compound, space group, case, lab value, method, remark, computed band-gap energy [eV]
Sr3Ni2Cu2P4, "P-3m1, trigonal", -, -, DFT (r2SCAN), -, 0.0
TlSCN, "Pbcm, orthorhombic", -, -, DFT (r2SCAN), -, 2.3
Mo4W5, "P-3m1, trigonal", [1-100]–[0001] shear strain: +4.5%, -, HISS+SOC, -, 0.0
AgMgInSe3, C2221, -, -, hybrid DFT (HSE06), -, 1.7
Ca2Ag3AsO6, C2/m, -, -, hybrid DFT (HSE06), -, 2.3
Ga4PAs2Sb, I-4, -, -, r2SCAN+rVV10+SOC, -, 0.7
Cd2SSe, "P-4m2, tetragonal", -, -, evGW@r2SCAN, -, 1.9
Li6La3Bi3Te4O24, I4132, -, -, hybrid DFT (HSE06), -, 4.7
ZnPaBr6, "C2/m, monoclinic", -, -, hybrid DFT (HSE06), -, 2.7
In3AlAs2P2, "P3m1, trigonal", -, -, hybrid DFT (HSE06), -, 1.3
BaNi2Al2, "P4/nmm, tetragonal", -, -, DFT (r2SCAN), -, 0.0
Ga3AlPAs3, Pmm2, -, -, hybrid DFT (HSE06), -, 1.9
RhPdAs, "F-43m, cubic", -, -, hybrid DFT (HSE06), -, 0.0
K4CdNp3O12, "Im-3m, cubic", -, -, hybrid DFT (HSE06), -, 3.4
K2UPuS4, P2/m, -, -, hybrid DFT (HSE06), -, 0.6
HfZr5N4, "R-3m, rhombohedral", -, -, DFT (r2SCAN), -, 0.0
vacancy-ordered double perovskite Cs2TeBr6, Fm-3m, +1.5% uniaxial strain along [001], "unstrained Cs2TeBr6 (Fm-3m): optical gap = 2.68 eV (powder, UV-visible absorption)", r2SCAN0, -, 3.6
Ga2AlPAs2, "Imm2, orthorhombic", biaxially strained by -3% in the (010) plane, -, GLLB-SC, -, 1.5
ScSiSe3, "R-3, rhombohedral", -, -, hybrid DFT (HSE06), -, 2.0
FePt6In, "P4/mmm, tetragonal", -, -, DFT (LDA), -, 0.0
Y5As2O10Br, C2/m, -, -, DFT (r2SCAN), -, 3.5
Sc2Zr2FeRuCo2, "I4mm, tetragonal", biaxially strained by +1.2% in the (001) plane, -, DFT-PBEsol, -, 0.0
CsFe(SO4)2, P-3m1, -, -, r2SCAN+U, -, 2.2
GaAl2N3, "Imm2, orthorhombic", at 9 GPa, "GaAl2N3 (alloy, P63mc): band gap = 4.87 eV (film, optical transmittance and reflectance)", revM06, -, 6.4
Pt3Au5, R-3m, -, -, hybrid DFT (HSE06), -, 0.0
TlSmS2, "R-3m, rhombohedral", -, -, GW (G0W0 from r2SCAN), 4f levels left out, 2.8
Sb2Se2Te, "R-3m, rhombohedral", "ε = +2% along [0001], all other strain components zero", -, rVV10, -, 0.2
CoPS3, C2/m, -, -, AM05, it relaxed far from the starting structure, 0.0
HfSe2, "P6_3/mmc, hexagonal", -, "HfSe2 (phase not stated): band gap = 1.13 eV (indirect, bulk)", HSE06+D3(BJ), -, 0.2
Rh2SbTe6, "Pca2_1, orthorhombic", ISPIN = 1, -, r2SCAN+rVV10, -, 0.0
Sn5S3Se2, "R-3m, rhombohedral", -, "SnS0.60Se0.40 (alloy, Pnma): band gap = 1.13 eV (nanostructure, diffuse reflectance)", DFT (r2SCAN), -, 0.0
PtAs, "P-3m1, trigonal", -, -, DFT (r2SCAN), -, 0.0